DFT results

We ran r²SCAN on GaNiZr4 [P4/mcc] (at p = 9 GPa) and found that its lattice parameter a is 6.491 angstrom, its cell length c is 5.162 angstrom, its density is 7.533 g/cm3, its average nearest-neighbor distance is 2.668 angstrom, its minimum first-shell coordination distance d_min of Ni is 2.581 angstrom and its maximum distance from Ni to its first-shell neighbors is 2.712 angstrom.

When alpha-caesium antimony chloride [P-3m1] is calculated with r²SCAN+rVV10, the calculated min. direct gap is 2.53 eV and the calculated band-gap energy (incl. SOC) is 2.18 eV. Experimentally, Cs3Sb2Cl9 (P-3m1) has an optical gap of 2.86 eV (295 K, UV-vis absorption). Experimentally, Cs3Sb2Cl9 (orthorhombic beta phase, Pnma) has an optical gap of 2.98 eV (UV-vis diffuse reflectance).